Computed values

DFT (r2SCAN) run on Ba3CdOs2O9 (P-3m1) finished: calculated least direct gap = 1.36 eV
hybrid DFT (HSE06) run on CsBaI3 (Pnma) finished: calculated least direct gap = 4.53 eV
DFT (PBEsol) run on Ti3Sb (P63/mmc) finished: volume = 17 Å³/atom; vs measured: Ti3Sb (Pm-3n): volume = 17.76 Å³/atom (diffraction)
DFT (PBE) run on TlCuZrSe3 (Cmcm) finished: density = 6.71 g/cm³, energy above competing phases = -14 meV/atom, cohesive energy = 4.15 eV/atom
r²SCAN+rVV10 run on Cs2SnGeBr6 (Amm2) finished: energy of formation = -1.3 eV/atom
r²SCAN, averaged at 300 K run on FeOCl-type ZrNCl finished: mean hole mass = 0.74 mₑ
DFT (PBE) run on TaNb (Pm-3m), in the TaMo lattice finished: density of states within about 0.2 eV of the Fermi level = 1.373 states/eV per atom, mean Fermi velocity = 5.693 10⁵ m/s
DFT (r2SCAN) run on Cs2Rh3Tl2Pb5 (P-62m) finished: net moment = 0.0 μB/atom
hybrid DFT (HSE06) run on MgCd2TeO6 (R3) finished: calculated least direct gap = 3.23 eV, density = 6.39 g/cm³, energy above competing phases = 19 meV/atom
PBE+D3(BJ) run on WMo2S6 (Cm), atomically thin sheet, 2L finished: cleavage energy = 0.6 J/m2
DFT (PBEsol) run on InAlPAs (Pmm2), under biaxial strain of -1.5% in the (001) plane, other dimensions fixed finished: mean electron mass = 0.29 m_e
r²SCAN+rVV10 run on Cd2Mn5Fe2S10 (P-1) finished: calculated least direct gap = 0.38 eV